The element rhodium has a first ionization potential of 7.46 eV. The first ionization potential of the antimony atom is 8.61 eV.